{"compound": "monoclinic NiTeO4", "space_group": "P2_1/c, monoclinic", "method": "r2SCAN+U", "total magnetic moment per atom [Bohr magnetons per atom]": 0.00}
{"compound": "CaBi4S7", "space_group": "Cm", "method": "r2SCAN+rVV10", "E_hull [meV atom⁻¹]": 24, "cohesion energy [eV/atom]": 3.60, "crystal density [g/cm^3]": 5.94, "formation energy with SOC [eV/atom]": -0.660}
{"compound": "(111) orthorhombic barium bismuth oxide Ba3Bi2O surface", "space_group": "Cmcm, orthorhombic", "method": "r2SCAN+rVV10", "specific surface energy [J m⁻²]": 0.51}
{"compound": "CdAl4As4Te", "space_group": "R3m", "method": "PET-OMat-S (machine-learned potential)", "remark": "without LO-TO splitting", "ω_max(Γ) [1/cm]": 359}
{"compound": "AlSb2O6", "space_group": "P42/mnm", "method": "r2SCAN", "formation energy per atom [eV/atom]": -1.89}
{"compound": "triclinic Na2HfSi2O7", "space_group": "P-1, triclinic", "system": "Si on the Hf site", "method": "r2SCAN with HSE06 band edges", "remark": "further charges may be stable", "charge-state transition level (+1/0) referenced to the VBM [eV]": 1.42, "charge-state transition level (+1/0) under the CBM [eV]": 5.06}
{"compound": "Al2Co5Ni", "space_group": "I4/mmm", "system": "on the lattice of Fe2Co5Ni", "method": "PBEsol+DMFT", "max. long-lived d moment (PM state) [Bohr magnetons]": 0.532, "largest unscreened (instantaneous) d-shell local moment [Bohr magnetons]": 1.483, "quasiparticle mass enhancement 1/Z": 1.860}
{"compound": "rhombohedral Hf2Ir3In2 intermetallic", "space_group": "R-3m, rhombohedral", "method": "r2SCAN", "average QTAIM charge of Hf [e]": 1.80, "average QTAIM charge of Ir [e]": -1.55, "average QTAIM charge of In [e]": 0.53}
{"compound": "Li4ZnMnO6", "space_group": "C2", "method": "r2SCAN+U", "shortest Mn–O bond length [Å]": 1.89, "shortest Zn–O bond length [Å]": 1.98, "shortest Li–O bond length [Å]": 2.01}
{"compound": "a-Al–Mg–Hf–Y–O (16.9 at.% Al, 9.6 at.% Mg, 8.8 at.% Hf, 4.8 at.% Y and 59.8 at.% O)", "method": "r2SCAN+rVV10", "remark": "a learned potential made the glass", "phonon heat capacity C_v(100 K) in the harmonic approximation [J/g·K]": 0.170, "phonon heat capacity C_v(150 K) in the harmonic approximation [J/g·K]": 0.277, "phonon heat capacity C_v(200 K) in the harmonic approximation [J/g·K]": 0.365, "phonon heat capacity C_v(250 K) in the harmonic approximation [J/g·K]": 0.434, "phonon heat capacity C_v(300 K) in the harmonic approximation [J/g·K]": 0.486, "phonon heat capacity C_v(400 K) in the harmonic approximation [J/g·K]": 0.554}
{"compound": "tetragonal PdAuAgIn intermetallic", "space_group": "I-4m2, tetragonal", "system": "(100) plane strained biaxially by -1.2%", "method": "HSE06", "minimum optical phonon frequency ω_min at the Γ point (imaginary modes negative) [1/cm]": 88.83}
{"compound": "Zr3RhAl3Ge2", "space_group": "P-62m", "method": "PBEsol+DMFT", "computed bandgap energy [eV]": 0.00}
{"compound": "tetragonal V7Re intermetallic", "space_group": "I4/mmm, tetragonal", "method": "LDA", "average volume per atom [Å^3/atom]": 12.8}
{"compound": "Pm-3m ScRh3(100) on Pnma Nd2S3(100)", "method": "r2SCAN+rVV10 with HSE06 band edges", "remark": "this method failed a lab check: a barrier's change between two metals on one substrate; 4f levels left out", "barrier height Φ_Bn [eV]": -0.455, "barrier height Φ_Bp [eV]": 1.88}
{"compound": "tetragonal CaRh2B2N", "space_group": "I4/mmm, tetragonal", "method": "r2SCAN", "formation energy per atom [eV/atom]": -0.89}
{"compound": "(01-1) triclinic Sn15GeH64 surface", "space_group": "P1, triclinic", "method": "r2SCAN+rVV10", "specific surface energy [J m⁻²]": 0.09}
{"compound": "orthorhombic barium niobium oxide BaNb2O6", "space_group": "Pbam, orthorhombic", "method": "MACE-MPA-0 (machine-learned potential)", "formation energy per atom [eV/atom]": -2.94}
{"compound": "hexagonal GaN", "system": "Be at the Ga position next to Mn at the Ga position", "method": "HSE06", "binding energy E_b (energy released on pairing) for Fermi level at the valence band maximum [eV]": 0.68, "binding energy E_b (energy released on pairing) for Fermi level in the middle of the gap [eV]": 0.10, "binding energy E_b (energy released on pairing) for Fermi level at the conduction band minimum [eV]": -0.44, "binding energy E_b (energy released on pairing) for neutral pair from neutral constituents [eV]": 1.03}
{"compound": "monoclinic sodium lanthanum holmium selenide Na3La2HoSe6", "space_group": "C2/m, monoclinic", "method": "r2SCAN+rVV10", "La 5d electron count per atom (filled states)": 1.8, "La 4f electron count per atom (filled states)": 0.2, "La 4f-band center vs. VBM (occupied states) [eV]": -0.80, "Ho 5d electron count per atom (filled states)": 1.8, "Se 4p electron count per atom (filled states)": 4.9, "Se 4p-band center vs. VBM (occupied states) [eV]": -1.34}
{"compound": "triclinic yttrium titanium oxide YTiO3", "space_group": "P1, triclinic", "method": "r2SCAN+U", "average volume per atom [Å^3/atom]": 13.0, "measured": "YTiO3 (Pnma): volume = 11.47 Å³/atom (127 K, diffraction)"}
{"compound": "orthorhombic LaZn5Al7 intermetallic", "space_group": "Imm2, orthorhombic", "method": "r2SCAN", "Fermi-level DOS projected onto La 5d orbitals (per eV per La atom)": 0.54, "Fermi-level DOS projected onto La 4f orbitals (per eV per La atom)": 0.19, "Fermi-level DOS projected onto Zn 3d orbitals (per eV per Zn atom)": 0.016, "Fermi-level DOS projected onto Al 3p orbitals (per eV per Al atom)": 0.27}
{"compound": "trigonal indium gallium aluminum arsenide InGa2Al3As6", "space_group": "P3m1, trigonal", "system": "uniaxial strain ε = -0.8% along [11-20]", "method": "HSE06", "electron effective mass m* [m_e]": 0.17}
{"compound": "2H-MoS2", "system": "S on the Mo site", "method": "r2SCAN+rVV10 with HSE06 band edges", "charge-state transition level (0/-1) referenced to the VBM [eV]": 0.80, "charge-state transition level (0/-1) under the CBM [eV]": 0.68, "charge-state transition level (-1/-2) referenced to the VBM [eV]": 1.41, "charge-state transition level (-1/-2) under the CBM [eV]": 0.07}
{"compound": "forsterite (Mg2SiO4)", "space_group": "Pnma", "system": "Mn on Mg's site, site 4c at 0.22 0.25 0.49", "method": "r2SCAN with HSE06 band edges", "zero-phonon transition energy for electron capture by the q = +1 defect [eV]": 4.08, "Franck–Condon relaxation energy on electron trapping by the +1 charge state [eV]": 1.54, "mean phonon energy of the q → q − 1 electron-capture transition with q = +1 [meV]": 81, "lower limit of the Huang-Rhys parameter for electron capture at q = +1": 19.0, "classical NMP barrier (e⁻ capture, initial charge state +1) [eV]": 1.05, "PL peak position for radiative electron capture by the +1 charge state [eV]": 2.54}
{"compound": "tetragonal Ba2Ag3In4Al intermetallic", "space_group": "P-4m2, tetragonal", "method": "r2SCAN", "formation energy per atom [eV/atom]": -0.37}
{"compound": "Al3NPAs", "space_group": "Imm2", "system": "+1% uniaxial strain along [010]", "method": "vdW-DF-C09", "strain energy [meV atom⁻¹]": 0.705, "uniaxial stress (tension positive) [GPa]": 1.285}
{"compound": "rhombohedral LaYSeS", "space_group": "R3m, rhombohedral", "method": "r2SCAN", "incompressibility [GPa]": 82}
{"compound": "Ta3B2(110) [P4/mbm] deposited on TiSi2(010) [Fddd]", "method": "r2SCAN+rVV10", "work of separation per unit area [J m⁻²]": 4.00, "closest atomic contact across the interface [Å]": 2.00, "ΔΦ (Ta3B2 relative to TiSi2) [eV]": -0.49}
{"compound": "bunsenite (NiO)", "method": "r2SCAN+U", "shear modulus [GPa]": 108, "Young's modulus (Y) [GPa]": 277, "Poisson's ratio": 0.28, "crystal density [g/cm^3]": 6.78, "incompressibility K [GPa]": 213, "universal elastic anisotropy (A_U)": 0.19, "measured": "shear modulus = 90.8 GPa (at 298 K, from the elastic constants), Young's modulus = 220 GPa (298 K, fully dense), Poisson's ratio = 0.28 (single crystal, 298 K), density = 6.67 g/cm³ (bunsenite), bulk modulus = 199 GPa (halite, static compression)"}
{"compound": "cubic lithium platinum hydride Li2PtH6", "space_group": "Fm-3m, cubic", "system": "uniaxial strain ε = -1% along [110]", "method": "LDA", "average volume per atom [Å^3/atom]": 7.7}
{"compound": "CaWN3", "space_group": "C2/m", "method": "HSE06", "computed direct band gap [eV]": 2.45, "computed band gap with SOC [eV]": 2.36, "computed min. direct gap (incl. SOC) [eV]": 2.46}
{"compound": "triclinic C24H10Br2F8N4", "space_group": "P-1, triclinic", "method": "r2SCAN+rVV10", "C 2p electron count per atom (filled states)": 2.6, "C 2p-band center vs. VBM (occupied states) [eV]": -5.31, "H 1s electron count per atom (filled states)": 0.7, "H 1s-band center vs. VBM (occupied states) [eV]": -5.81, "N 2p electron count per atom (filled states)": 3.4, "N 2p-band center vs. VBM (occupied states) [eV]": -3.84}